With r²SCAN+rVV10, we obtain for orthorhombic BrF2K3 in Immm a 3p orbital population per K atom (occupied states) of 6.0, an occupied K 3p band center relative to the valence band maximum of -10.84 eV, a 4p orbital population per Br atom (occupied states) of 5.8, an occupied Br 4p band center relative to the valence band maximum of -0.50 eV, a 2p orbital population per F atom (occupied states) of 5.9 and an occupied F 2p band center relative to the valence band maximum of -1.21 eV. With r2SCAN, we obtain for monoclinic Mo7W5 in C2/m a unit-cell parameter a of 13.40 Å, a unit-cell parameter b of 3.161 Å, a unit-cell parameter c of 8.923 Å, a theoretical density of 13.98 g/cm3, an average distance from each atom to its closest neighbor of 2.732 Å and an interaxial angle β in the conventional cell of 90.02 °. With r²SCAN+rVV10, we obtain for trigonal Cl8Cs3Mg2Rb in P-3m1 an electron eff. mass (ab plane) of 0.44 m₀ and an electron effective mass along [001] of 0.46 m₀. Calculations on rhombohedral calcium zirconium borate (CaZr(BO3)2) in R-3 (at a temperature of 600 K) with r2SCAN yield a κ_lat (a axis) of 4.1 W m⁻¹ K⁻¹, a b-axis lattice thermal conductivity of 4.1 W m⁻¹ K⁻¹ and a LTC along the c-axis of 2.6 W m⁻¹ K⁻¹. With r2SCAN, we obtain for tetragonal Ag2MgO4 in I41/a (remark: has imaginary modes) a most imaginary phonon frequency of -63 cm⁻¹, a frequency of the highest phonon mode of 650 cm⁻¹ and a highest zone-center longitudinal optical phonon frequency of 650 cm⁻¹. Calculations on orthorhombic chromium antimony trisulfide (CrSbS3) in Pnma with r²SCAN+rVV10 yield an absolute difference between majority- and minority-spin VBM energies of 0.42 eV and an energy separation between the spin-up and spin-down conduction band minima of 0.05 eV. Calculations on the (001) surface of W2AlSi3 in P4mm with r2SCAN yield a surface formation energy of 2.24 J/m2. With r²SCAN+rVV10, we obtain for orthorhombic AlBa2Te5Ti in Cmc21 a T_CW of 118 K. With r2SCAN, we obtain for a Co3Mo gate on Al2O3 (remark: a learned potential made the glass; this method failed a lab check: effective work function on HfO₂) an effective gate work function φ_m,eff of 4.416 eV. With r2SCAN, we obtain for the F_O–Hf_Al pair in theta-alumina in C2/m a minimum energy found with respect to the nearest pair for charge +2 and defect–defect distance 3.41 Å of -0.49 eV, a minimum energy found with respect to the nearest pair for charge +2 and defect–defect distance 3.58 Å of -0.51 eV and a minimum energy found with respect to the nearest pair for charge +2 and defect–defect distance 4.2 Å of -0.49 eV. With r2SCAN, we obtain for O 1s core-level photoemission in platinum cobaltate delafossite (reference: IrO2, in space group 136) an E_B referred to the Fermi level of 530.96 eV, a BE shift of 0.96 eV, an initial-state contribution to the core-level shift of 0.53 eV and a final-state screening contribution to the chemical shift of 0.43 eV. With r2SCAN, we obtain for cubic AlAu2Li in Fm-3m a mean atomic volume of 15.2 Å³/atom. Calculations on rhombohedral CaMn4Se8 in R-3m with HSE06 yield a theoretical E_g (one spin channel) of 2.13 eV. With r2SCAN, we obtain for ScTi2Rh3 in P4/mmm an ε_2 at 0.5 eV excluding the intraband (Drude) term of 70, an ε_2 at 0.75 eV excluding the intraband (Drude) term of 35, an ε_2 at 1 eV excluding the intraband (Drude) term of 27, an ε_2 at 1.25 eV excluding the intraband (Drude) term of 28, an ε_2 at 1.5 eV excluding the intraband (Drude) term of 23 and an ε_2 at 2 eV excluding the intraband (Drude) term of 17. Calculations on orthorhombic Hg2K2MgS4 in Ibam with HSE06 yield a theoretical VBM–CBM gap of 3.12 eV. With vdW-DF2, we obtain for a 2D sheet of monoclinic F8Ge2Zr in C2/m (3 ML) an energy of cleavage of 0.38 J/m2. Calculations on orthorhombic Mg5Pd2Pt in Pbam with r2SCAN yield an ε_1 at 633 nm of -12 and an ε_2 at 633 nm of 10. Calculations on Mn on Ca's site in SrCa3Te4 in Cmmm (site 2b at 0.5 0 0) with r²SCAN+rVV10 with HSE06 band edges yield a number of unpaired electrons per defect of charge +1 of 4 and a number of unpaired electrons per defect of charge 0 of 5. With r2SCAN, we obtain for the 193Ir Mössbauer spectrum of Sr2ScIr4Sn3 in P-4m2 a site-averaged isomer shift δ_IS (rel. to Ir metal) of 0.11 mm/s. With HSE06, we obtain for BaTi6O13 in P-1 a theoretical VBM–CBM gap of 4.38 eV. Calculations on the tetragonal Zn3Zr2 (100) surface in P4/mbm (d_slab = 12.9 Å) with LDA yield a vacuum work function of 3.61 eV. With r2SCAN, we obtain for tetragonal Al2FeIn in I4/mmm an electronic density of states near the Fermi level (within about 0.2 eV) of 0.288 states/eV per atom, an average band velocity magnitude at E_F of 8.953 10⁵ m/s, a near-E_F spin polarization of 16.84 % and a maximum local spin moment of 2.802 μ_B. Calculations on CsAu(N3)4 in C2/c with r2SCAN yield a 5p orbital population per Cs atom (occupied states) of 6.0, an occupied Cs 5p band center relative to the valence band maximum of -6.38 eV, a 5d orbital population per Au atom (occupied states) of 9.1, an occupied Au 5d band center relative to the valence band maximum of -3.96 eV, a 2p orbital population per N atom (occupied states) of 3.2 and an occupied N 2p band center relative to the valence band maximum of -4.66 eV. Calculations on the (101) surface of CuSnIrS4 in Imma (ending in Cu over 2 S, from the bulk band edges) with r2SCAN yield a surface IP of 6.05 eV. Experimentally, Sn0.75Ge0.25S (Pnma) has a smallest direct gap of 1.31 eV (nanostructure, diffuse reflectance) and a band gap of 1.27 eV (nanostructure, diffuse reflectance). With HSE06, we obtain for monoclinic ordered Sn0.75Ge0.25S in Pm a theoretical smallest valence-to-conduction band separation at the same k-point of 1.64 eV, a theoretical band gap in the presence of spin-orbit coupling of 1.09 eV and a theoretical min. direct gap (incl. SOC) of 1.62 eV. Calculations on the F_O defect in orthorhombic ErH2K3O10Si3 in Pnma (growth environment most conducive to this defect, lattice site 4c (0.3, 0.25, 0.84)) with r²SCAN with HSE06 band edges yield a formation energy in the +1 charge state with the Fermi level at the valence band maximum of -2.18 eV and a formation energy in the -1 charge state with the Fermi level at the valence band maximum of 8.22 eV. With r2SCAN, we obtain for orthorhombic As2GaLi3 in Ibam a principal EFG component V_zz at the Ga site of 1.73 ×10²¹ V/m², an EFG asymmetry parameter η at the Ga site of 0.01, an abs(C_Q) for Ga of 7.17 MHz, a highest NQR transition frequency for Ga of 3.58 MHz, a principal EFG component V_zz at the As site of -13.8 ×10²¹ V/m² and an EFG asymmetry parameter η at the As site of 0.30. With HSE06, we obtain for the neutral P_i defect in hexagonal BCa3O3P in P63/mmc (48-atom simulation cell, with respect to the elemental phases) (remark: doubtful: it includes the strain energy of another functional's geometry) an E_form of 1.51 eV. Calculations on n-type conduction in monoclinic O8SnW2 in P2/c with HSE06 with spin–orbit coupling yield a highest power factor normalised by the relaxation time at 300 K with a Seebeck coefficient of magnitude no less than 100 microvolts per K of 3.8 ×10¹⁰ W/(m K² s). With r2SCAN, we obtain for WMo in Imma a principal EFG component V_zz at the W site of -1.90 ×10²¹ V/m², an EFG asymmetry parameter η at the W site of 0.72, a principal EFG component V_zz at the Mo site of 0.89 ×10²¹ V/m², an EFG asymmetry parameter η at the Mo site of 0.78, an abs(C_Q) for Mo of 0.472 MHz and a highest NQR transition frequency for Mo of 0.129 MHz. Calculations on the neutral V_Cl defect in trigonal BiCl6CsMn in P312 (supercell size: 27 atoms) with LDA (remark: doubtful: the run may have ended in a false, metastable or unconverged electronic or spin state) yield a theoretical widest band gap in the vicinity of the Fermi level of 0.897 eV and a theoretical energy gap between occupied and unoccupied states of 0.503 eV. With r2SCAN, we obtain for Zr5S8 in R-3m a mean Bader atomic volume of zirconium of 13.0 Å^3 and a mean Bader atomic volume of sulfur of 26.3 Å^3.